First-principles data

crystal; symmetry; system; theory; remark; result
B2 Nb2 W1; P4/mbm, no. 127; -; r2SCAN; -; net spin moment 0.00 Bohr magnetons per atom
Ge1 Sc2 Se4; Fd-3m, no. 227; Ga_Ge defect, at the chemical potential limit most favorable to the defect; r²SCAN+rVV10 with HSE06 band edges; -; formation energy E_f of the defect with charge +1 for a Fermi level at the top of the valence band -0.38 eV
Au3 S3 Sb1; R3c, no. 161; O_S defect, at the chemical potential limit most favorable to the defect; r²SCAN with HSE06 band edges; further charges may be stable; midgap formation energy 1.35 eV
Pr1 Rb3 S6 Tb2; C2/m, no. 12; -; r²SCAN+rVV10; -; energy separation between the two highest valence bands 0.00 eV
Ag2 Al1 Sr1; R-3m, no. 166; -; r2SCAN; -; N(E_F) 0.48 per eV per atom
Ca1 Cl2 Cs2 H2; I4/mmm, no. 139; -; an estimate of Ce³⁺'s light (PBEsol ΔSCF and a learned potential's force constants, scaled to measurement); -; predicted energy of the 5d–4f luminescence of Ce³⁺ 2.35 eV
AuGaGe; F-43m; -; r2SCAN; -; "average QTAIM atomic volume of Au 23.5 Å3; average QTAIM atomic volume of Ga 16.1 Å3; average QTAIM atomic volume of Ge 18.9 Å3"
Cu1 Si1 Te3; R-3, no. 148; -; LDA; -; density of states N(E) averaged over approximately E_F ± 0.4 eV 0.645 states/eV per atom
K4MgBr6; R-3c; -; r²SCAN+rVV10 shifted to the HSE06 gap; -; "static refractive index n(0) 1.69; electronic part of the relative permittivity (ε_el) 2.85; 589 nm refractive index 1.71; double refraction at long wavelengths 0.004; birefringence at 589 nm 0.004; Abbe number 37"
Bi1 In2 S2 Sb1; Cm, no. 8; uniaxial [010] strain of -2%; SevenNet-0+D3(BJ) (machine-learned potential); without LO-TO splitting; highest optical phonon frequency at Γ 255 cm^-1
Hf1 O4 V1; P2/c, no. 13; -; r²SCAN+U, Reuss's bound at 300 K; -; Reuss bound on the bulk modulus at room temperature calculated with r²SCAN+U 231.6 GPa
sodium azide; R-3m, no. 166; -; r2SCAN; -; energy separation between the two highest valence bands 0.00 eV